First-principles data

NiTi2S4 (No. 12)
functional: r2SCAN
highest lattice vibrational frequency: 399 1/cm
average phonon wavenumber: 233 1/cm
Debye temperature from the first moment of the phonon density of states: 447 K
largest phonon band gap: 28 1/cm
ZPVE: 43.4 meV/atom
cv at 298 K: 0.550 J/g·K

YRu2P2 (No. 139)
functional: r2SCAN
highest lattice vibrational frequency: 415 1/cm
average phonon wavenumber: 233 1/cm
Debye temperature from the first moment of the phonon density of states: 447 K
largest phonon band gap: 39 1/cm
ZPVE: 43.3 meV/atom
cv at 298 K: 0.314 J/g·K

Ca3RuO6 (No. 14)
functional: r2SCAN
remark: may be too low, without LO-TO splitting
highest lattice vibrational frequency: 723 1/cm

CaZnSbF (No. 129)
functional: r2SCAN
highest lattice vibrational frequency: 381 1/cm
maximum ωLO(Γ): 381 1/cm
average phonon wavenumber: 156 1/cm
Debye temperature from the first moment of the phonon density of states: 299 K
largest phonon band gap: 0 1/cm
ZPVE: 29.0 meV/atom

Na2PdCl4 (No. 130)
functional: r2SCAN
highest lattice vibrational frequency: 333 1/cm
maximum ωLO(Γ): 332 1/cm
average phonon wavenumber: 164 1/cm
Debye temperature from the first moment of the phonon density of states: 314 K
largest phonon band gap: 30 1/cm
ZPVE: 30.4 meV/atom

MnAuSn (F-43m)
functional: r2SCAN
highest lattice vibrational frequency: 183 1/cm
average phonon wavenumber: 123 1/cm
Debye temperature from the first moment of the phonon density of states: 236 K
largest phonon band gap: 0 1/cm
ZPVE: 22.8 meV/atom
cv at 298 K: 0.195 J/g·K

AgWSbO6 (P-31c)
functional: r2SCAN
highest lattice vibrational frequency: 769 1/cm
average phonon wavenumber: 357 1/cm
Debye temperature from the first moment of the phonon density of states: 685 K
largest phonon band gap: 98 1/cm
ZPVE: 66.4 meV/atom
cv at 298 K: 0.332 J/g·K

BiRh3O6 (No. 65)
functional: r2SCAN
remark: may be too low, without LO-TO splitting
highest lattice vibrational frequency: 683 1/cm

W3MoSe4S4 (No. 187)
functional: r2SCAN+rVV10
highest lattice vibrational frequency: 429 1/cm
average phonon wavenumber: 240 1/cm
Debye temperature from the first moment of the phonon density of states: 460 K
largest phonon band gap: 0 1/cm
ZPVE: 44.6 meV/atom
cv at 298 K: 0.242 J/g·K

NaSr4B3N6 (No. 229)
functional: r2SCAN
highest lattice vibrational frequency: 1766 1/cm
maximum ωLO(Γ): 1746 1/cm
average phonon wavenumber: 426 1/cm
Debye temperature from the first moment of the phonon density of states: 817 K
largest phonon band gap: 635 1/cm
ZPVE: 79.2 meV/atom

Ti6O11(OH)2 (No. 12)
functional: r2SCAN
highest lattice vibrational frequency: 3596 1/cm
maximum ωLO(Γ): 3595 1/cm
average phonon wavenumber: 512 1/cm
Debye temperature from the first moment of the phonon density of states: 982 K
largest phonon band gap: 2500 1/cm
ZPVE: 95.2 meV/atom

Sr3BiN (No. 221)
functional: r2SCAN+rVV10
highest lattice vibrational frequency: 414 1/cm
maximum ωLO(Γ): 345 1/cm
average phonon wavenumber: 145 1/cm
Debye temperature from the first moment of the phonon density of states: 278 K
largest phonon band gap: 25 1/cm
ZPVE: 26.9 meV/atom

W3Te2Se2S2 (P3m1)
functional: r2SCAN+rVV10
remark: has imaginary modes; may be too low, without LO-TO splitting
highest lattice vibrational frequency: 412 1/cm

orthorhombic BaF2
functional: r2SCAN
highest lattice vibrational frequency: 377 1/cm
maximum ωLO(Γ): 377 1/cm
average phonon wavenumber: 177 1/cm
Debye temperature from the first moment of the phonon density of states: 340 K
largest phonon band gap: 18 1/cm
ZPVE: 33.0 meV/atom
observed: BaF2 (Fm-3m): Debye temperature 282 K (from elastic constants, ultrasonic elastic constants at low temperature); BaF2 (fluorite, Fm-3m): zone-centre LO phonon 338 cm⁻¹ (F1u mode, infrared)

PrTaO4 (No. 14)
functional: r2SCAN
highest lattice vibrational frequency: 863 1/cm
average phonon wavenumber: 341 1/cm
Debye temperature from the first moment of the phonon density of states: 655 K
largest phonon band gap: 0 1/cm
ZPVE: 63.5 meV/atom
cv at 298 K: 0.302 J/g·K

Pb(SCN)2 (No. 15)
functional: r2SCAN+rVV10
highest lattice vibrational frequency: 2109 1/cm
maximum ωLO(Γ): 2109 1/cm
average phonon wavenumber: 441 1/cm
Debye temperature from the first moment of the phonon density of states: 845 K
largest phonon band gap: 1247 1/cm
ZPVE: 82.0 meV/atom

AlN (R3m)
functional: r2SCAN
highest lattice vibrational frequency: 915 1/cm
maximum ωLO(Γ): 915 1/cm
average phonon wavenumber: 532 1/cm
Debye temperature from the first moment of the phonon density of states: 1021 K
largest phonon band gap: 46 1/cm
ZPVE: 99.0 meV/atom
observed: AlN (wurtzite, P63mc): zone-centre LO phonon 916 cm⁻¹ (E1), Debye temperature 950 K (0 K, calorimetric)

U2O(PO4)2 (Cmce)
functional: r2SCAN+U
highest lattice vibrational frequency: 1245 1/cm
average phonon wavenumber: 436 1/cm
Debye temperature from the first moment of the phonon density of states: 836 K
largest phonon band gap: 170 1/cm
ZPVE: 81.0 meV/atom
cv at 298 K: 0.331 J/g·K

Sr2Mn3Sb2O2 (No. 139)
functional: r2SCAN
remark: may be too low, without LO-TO splitting
highest lattice vibrational frequency: 429 1/cm

TeSe2 (C2)
functional: r2SCAN+rVV10
highest lattice vibrational frequency: 217 1/cm
average phonon wavenumber: 115 1/cm
Debye temperature from the first moment of the phonon density of states: 221 K
largest phonon band gap: 27 1/cm
ZPVE: 21.4 meV/atom
cv at 298 K: 0.254 J/g·K

GaBr2 (Pnna)
functional: r2SCAN+rVV10
highest lattice vibrational frequency: 294 1/cm
maximum ωLO(Γ): 294 1/cm
average phonon wavenumber: 107 1/cm
Debye temperature from the first moment of the phonon density of states: 205 K
largest phonon band gap: 83 1/cm
ZPVE: 19.9 meV/atom

Mn2IrS4 (No. 91)
functional: r2SCAN
remark: may be too low, without LO-TO splitting
highest lattice vibrational frequency: 395 1/cm

Fe(NH3)2C2O4 (No. 15)
functional: r2SCAN+U+rVV10
highest lattice vibrational frequency: 3498 1/cm
maximum ωLO(Γ): 3498 1/cm
average phonon wavenumber: 1032 1/cm
Debye temperature from the first moment of the phonon density of states: 1980 K
largest phonon band gap: 1646 1/cm
ZPVE: 192.0 meV/atom